DFT results

compound & space group & case & measured & theory & remark & result \\
\hline
Ag2BaSSe3V & P1 & - & - & r2SCAN+rVV10 & - & bulk elastic modulus 41 GPa \\
Ca2FeAgN & P4/mmm & - & - & r2SCAN & - & atomic volume 18.8 Å³ per atom \\
Bi4Te3S3 & R3m & (11-20) surface & - & r2SCAN+rVV10 & - & surface formation energy 0.60 J m⁻² \\
Ba2InNbO6 & Fm-3m & F on O's site & - & r2SCAN with HSE06 band edges & further charges may be stable & (+/0) level relative to the valence band maximum 4.16 eV \\
Ga6InSb7 & I-4m2 & - & - & PBEsol & - & elastic tensor component C44 35.28 GPa; ν (Hill average) 0.261; empirically estimated Vickers hardness 4.259 GPa; isotropic aggregate VP 3.950 km s⁻¹; polycrystalline transverse sound velocity 2.246 km s⁻¹; θD from elastic constants 240.9 K \\
NbTi3 & Pmmn & - & Nb0.25Ti0.75 (alloy): Debye temperature 239 K (0 K) & r2SCAN & metallic, and in good metals electrons carry most of the heat & ratio of bulk to shear moduli (K/G) 4.42; compressional wave velocity 5.43 km s⁻¹; shear-wave speed cs 2.26 km s⁻¹; average sound speed v_avg 2.56 km s⁻¹; Debye temperature 294 K; κph,min 0.82 W/mK \\
GeLi2O3 & Cmc2_1 & chlorine at the oxygen position, Wyckoff site 8b, x = 0.15, y = 0.18, z = 0.4, growth conditions minimizing the defect formation energy & - & r2SCAN with HSE06 band edges & - & defect formation energy at the valence band maximum (q = +1) -1.69 eV; defect formation energy at the valence band maximum (q = 0) 3.00 eV; defect formation energy at the valence band maximum (q = -1) 6.72 eV \\
Al2MgS4 & R-3m & - & Al2MgS4 (Pnma): band gap 4.33 eV (single crystal, 13 K, optical absorption) & GW (G0W0 from r2SCAN) & - & computed band gap 3.91 eV \\
Bi3Pt2Sn & Pm & - & - & r2SCAN+rVV10 & - & bulk elastic modulus 96 GPa \\
O7P2Zr & Pnnm & aluminum at the zirconium position & - & r2SCAN with HSE06 band edges & further charges may be stable; The perfect crystal gains by a distortion that a defect or a carrier set off in another calculation, so it is probably unstable at 0 K, and these numbers are for the undistorted form & (0/-) level relative to the valence band maximum 1.95 eV; (0/-) level's depth below the conduction band minimum 4.12 eV \\
AsMo2Te4 & R-3m & temperature: 300 & - & r2SCAN+rVV10 & - & direction-averaged phonon thermal conductivity of the isotopically pure crystal at 300 K from the Boltzmann transport equation with r2SCAN 19.96 W/mK; four-phonon (4ph) share of scattering among the phonons responsible for heat transport at 300 K from the Peierls–Boltzmann equation in r2SCAN 5.3 %; phonon mean free path at 50% cumulative lattice thermal conductivity at 300 K (BTE, r2SCAN) 102.7 nm \\
tetragonal BaTiO3 & P4mm & Mo on Ba's site, in the growth that favours it most & - & r2SCAN with HSE06 band edges & further charges may be stable; By its imaginary polar vibration the perfect crystal would distort at 0 K, and these numbers are for the undistorted form & defect formation energy at mid-gap -0.24 eV \\
LaLiO3 & P2_1/c & - & - & r2SCAN & - & ΔHf -2.38 eV/atom \\
LaN4Sr & C2 & - & - & r2SCAN & - & magnetization M 0.00 μ_B/atom \\
Li8PbO6 & R-3 & Sm on Pb's site, in the growth that favours it most & - & r2SCAN with HSE06 band edges & further charges may be stable & defect formation energy at the valence band maximum (q = +1) 2.25 eV; defect formation energy at the valence band maximum (q = 0) 1.91 eV; defect formation energy at the valence band maximum (q = -1) 3.38 eV \\
Fe2HCl6 & P-1 & - & - & r2SCAN+U+rVV10 & - & atomic volume 24.2 Å³ per atom \\